First-principles data

BiLaO₉W₂ (P2₁/c)
functional: DFT-HSE06
calculated bandgap energy: 3.15 eV

As₄GaIn₅N₂ (Cm), -3% (010) biaxial strain, out-of-plane dimension fixed
functional: DFT-PBEsol
calculated bandgap energy: 0.00 eV

ZrTiIr (Imma), +1% biaxial strain in the (001) plane
functional: DFT-PBEsol
calculated bandgap energy: 0.00 eV

Cs3NaNp2Te6 (C2/m)
functional: DFT-HSE06
calculated bandgap energy: 1.66 eV

Zn4Ge5P6Te (F-43m)
functional: DFT-HSE06
calculated bandgap energy: 0.57 eV

ScTc2 (I4/mmm)
functional: DFT-r2SCAN
calculated bandgap energy: 0.00 eV
measured: ScTc2 (P63/mmc): band gap = 0 eV (a metal, no gap)

O₃Te (P4₂/mnm)
functional: DFT-HSE06
calculated bandgap energy: 2.42 eV
measured: O3Te (VF3-type rhombohedral (phase I, beta-O3Te), R-3c): band gap = 3.25 eV (powder)

ordered GeS₀.₅Te₀.₅ (Cm)
functional: DFT-HSE06
calculated bandgap energy: 1.03 eV